Calculations on Al2BAs3 [P3m1] with PBEsol yield an entropy at 298.15 K of 150.42 J/(mol K).
With PET-OMAD-S (machine-learned potential), we obtain for CaCN₂ (calcium cyanamide) [R3̄m, No. 166] an entropy at 298.15 K of 73.40 J/(mol K). When it is measured, the standard entropy is 81.6 J/(mol K) (F5_1, 298 K).
With PET-OMAD-S (machine-learned potential), we obtain for C₂Cs₂Pd [P3̄m1, No. 164] an entropy at 298.15 K of 205.80 J/(mol K).
Calculations on Bi₂CaMg₂ [P3̄m1, No. 164] (at 1 gigapascals) with PBEsol yield an entropy at 298.15 K of 197.45 J/(mol K).
Calculations on Al3NP2 [P3m1] with PET-OMAD-S (machine-learned potential) yield an entropy at 298.15 K of 119.58 J/(mol K).
With PET-OMAD-S (machine-learned potential), we obtain for O3-NaO₂Sc an entropy at 298.15 K of 74.00 J/(mol K).
With PBE, we obtain for Os [P63/mmc] (at 6 GPa) an entropy at 298.15 K of 32.15 J/(mol K). Measurements on Os (hcp, P63/mmc) at ambient pressure find a standard entropy of 32.6 J/(mol K) (298 K).
Calculations on xenotime yttrium phosphate (YPO4) with PET-OMAD-S (machine-learned potential) yield an entropy at 298.15 K of 94.68 J/(mol K). Experimentally, it has a standard entropy of 93.84 J/(mol K) (298.15 K, experimental value quoted from Gavrichev et al. 2010).
Calculations on TaGa2 [P6/mmm] with PBEsol yield an entropy at 298.15 K of 113.40 J/(mol K).
With PBEsol, we obtain for AsIn₂P [P3m1, No. 156] an entropy at 298.15 K of 143.80 J/(mol K).
With PET-OMAD-S (machine-learned potential), we obtain for LiS₂Y [R3̄m, No. 166] an entropy at 298.15 K of 114.24 J/(mol K).
Calculations on LiI (lithium iodide) [P6₃mc, No. 186] with PBEsol yield an entropy at 298.15 K of 82.70 J/(mol K), a long-wavelength refractive index (mean over directions) of 1.814 and a birefringence (extraordinary less ordinary index) of 0.012. Experimentally, LiI (Fm-3m) has a standard entropy of 86.78 J/(mol K) (298.15 K) and a refractive index of 1.955 (at 589.3 nm).
Calculations on GaInO₂ [R3̄m, No. 166] with PBEsol yield an entropy at 298.15 K of 90.80 J/(mol K).
With PBEsol, we obtain for nickeline (NiAs) [P63/mmc] an entropy at 298.15 K of 66.60 J/(mol K). Measurements on NiAs (P63/mmc) find a standard entropy of 45.4 J/(mol K) (298.15 K).
Calculations on D022 NbPd₃ [I4/mmm, No. 139] with PBEsol yield an entropy at 298.15 K of 135.52 J/(mol K).
Calculations on ZnGeN₂ (zinc germanium nitride) [R3m, No. 160] with PBEsol yield an entropy at 298.15 K of 71.52 J/(mol K).
With PET-OMAD-S (machine-learned potential), we obtain for θ-Al2Cu [I4/mcm] an entropy at 298.15 K of 87.72 J/(mol K).
Calculations on NaYS2 [R-3m] with PET-OMAD-S (machine-learned potential) yield an entropy at 298.15 K of 122.76 J/(mol K).
With PET-OMAD-S (machine-learned potential), we obtain for C₃Hf₂Ti [P3̄m1, No. 164] an entropy at 298.15 K of 107.76 J/(mol K).
Calculations on Be (beryllium) [P6₃/mmc, No. 194] (at 6 gigapascals) with PBEsol yield an entropy at 298.15 K of 8.003 J/(mol K). Measurements on Be (P63/mmc) at ambient pressure find a standard entropy of 9.55 J/(mol K) (298 K).